Simulation summary

BaSn5 (space group P6/mmm, no. 191) was studied in GGA-PBE, where its unit-cell parameter a equals 5.439 angstrom and its lattice constant c equals 7.212 angstrom. As measured, BaSn5 (P6/mmm) has a = 5.368, c = 7.097 Å (hexagonal, AlB2-derived variant, 300 K, powder x-ray diffraction with Si internal standard).
Within r2SCAN meta-GGA, ZrCoGe (space group Pnma, no. 62) is found to have a unit-cell parameter a of 6.543 angstrom, a lattice constant b of 3.923 angstrom, a lattice constant c of 7.172 angstrom, a density of 8.038 g/cm³, an average nearest-neighbour interatomic distance of 2.502 angstrom and a distance from zirconium to the closest atom in its first coordination shell of 2.730 angstrom.
Within GGA-PBEsol, a F_O center (site 4 of 4) in BaSnTi2O6 (space group P4mm, no. 99) (substituted fraction x = 1/24) is found to have a unit-cell parameter a of 3.939 angstrom, a lattice constant c of 7.912 angstrom, a mean separation between the doped site and its nearest neighbour (NN) of 2.044 angstrom and a volume change per atom of -3.560 %.
Within BLYP, LuCd4O(BO3)3 (space group Cm) is found to have a unit-cell parameter a of 8.095 angstrom, a lattice constant b of 16.118 angstrom, a lattice constant c of 3.530 angstrom and a β of 100.36 °.
AgCu (space group P2_1/m, no. 11) (ε_[001] = +1.5%, uniaxial) was studied in r2SCAN meta-GGA, where its unit-cell parameter a equals 6.789 angstrom, its lattice constant b equals 2.780 angstrom, its lattice constant c equals 7.037 angstrom, its density equals 9.803 g/cm³, its average nearest-neighbour interatomic distance equals 2.592 angstrom and its distance from copper to the closest atom in its first coordination shell equals 2.493 angstrom. Experimentally, unstrained AgCu (amorphous) has a density of 9.75 g/cm³ (metallic glass).
Within r2SCAN meta-GGA, a N_S center in Sr2Fe3O3S2 (space group Pbam, no. 55) (substituted fraction x = 1/8) is found to have a unit-cell parameter a of 7.385 angstrom, a lattice constant b of 10.12 angstrom, a lattice constant c of 3.945 angstrom, an average distance from the dopant site to its 4 nearest neighbors of 2.298 angstrom and a volume change per atom of -1.067 %.
AlGa4NP4 (space group P1) was studied in HSE06 hybrid DFT, where its unit-cell parameter a equals 5.256 angstrom, its lattice constant b equals 6.419 angstrom, its lattice constant c equals 6.428 angstrom, its density equals 4.078 g/cm³, its average nearest-neighbour interatomic distance equals 2.154 angstrom and its distance from phosphorus to the closest atom in its first coordination shell equals 2.337 angstrom.
Within r2SCAN meta-GGA, a Mn_Si center (next to 2 Ge and 2 Sn) in Sn3Ge3Si2 (space group Pmm2, no. 25) (substituted fraction x = 1/8) is found to have a unit-cell parameter a of 4.204 angstrom, a lattice constant b of 4.222 angstrom, a lattice constant c of 11.98 angstrom, an average distance from the dopant site to its 4 nearest neighbors of 2.573 angstrom and a volume change per atom of 0.469 %.
Within r2SCAN meta-GGA, a N_O center (6-fold site) in A-type yttrium sesquioxide (substituted fraction x = 1/18) is found to have a unit-cell parameter a of 3.664 angstrom, a lattice constant c of 5.850 angstrom, an average distance from the dopant site to its 6 nearest neighbors of 2.595 angstrom and a volume change per atom of 0.540 %.
Nb2VPt (space group P4_2/mmc, no. 131) (alternating spin-up and spin-down (001) planes) was studied in GGA-PBEsol, where its unit-cell parameter a equals 5.046 angstrom, its lattice constant c equals 4.993 angstrom, its density equals 11.28 g/cm³ and its average nearest-neighbour interatomic distance equals 2.575 angstrom.
Pt5SSe8Te (space group P3m1) (+2.25% biaxial strain in the (0001) plane) was studied in r2SCAN+D3(BJ), where its unit-cell parameter a equals 3.829 angstrom, its lattice constant c equals 24.64 angstrom, its density equals 9.379 g/cm³, its average nearest-neighbour interatomic distance equals 2.537 angstrom, its distance from platinum to the closest atom in its first coordination shell equals 2.474 angstrom and its distance from platinum to the furthest atom in its first coordination sphere equals 2.625 angstrom.
Within r2SCAN meta-GGA, RbK2LaBr6 (space group R3) is found to have a unit-cell parameter a of 8.217 angstrom, a lattice constant c of 21.43 angstrom, a density of 3.109 g/cm³, an average nearest-neighbour interatomic distance of 3.062 angstrom, a distance from rubidium to the closest atom in its first coordination shell of 3.360 angstrom and a distance from rubidium to the furthest atom in its first coordination sphere of 3.499 angstrom.
CdGaSbS (space group R3m, no. 160) (under biaxial strain of +1.5% in the (11-20) plane) was studied in r2SCAN meta-GGA, where its unit-cell parameter a equals 4.299 angstrom, its lattice constant c equals 21.07 angstrom, its density equals 5.027 g/cm³, its average nearest-neighbour interatomic distance equals 2.491 angstrom, its distance from antimony to the closest atom in its first coordination shell equals 2.625 angstrom and its distance from antimony to the furthest atom in its first coordination sphere equals 2.818 angstrom.
Within r2SCAN meta-GGA, a Ga_Al center (12-fold site) in Al3C (space group R-3m, no. 166) (substituted fraction x = 1/21) is found to have a unit-cell parameter a of 3.054 angstrom, a lattice constant c of 19.80 angstrom, an average distance from the dopant site to its 12 nearest neighbors of 2.970 angstrom and a volume change per atom of -0.085 %.
Ba2IrAgC (space group P4/mmm) was studied in r2SCAN meta-GGA, where its unit-cell parameter a equals 5.878 angstrom, its lattice constant c equals 3.859 angstrom, its density equals 7.308 g/cm³ and its average nearest-neighbour interatomic distance equals 2.651 angstrom.
Within MS2, copper (space group Fm-3m, no. 225) is found to have a unit-cell parameter a of 3.560 angstrom. In the lab, it shows a = 3.61 Å (cubic).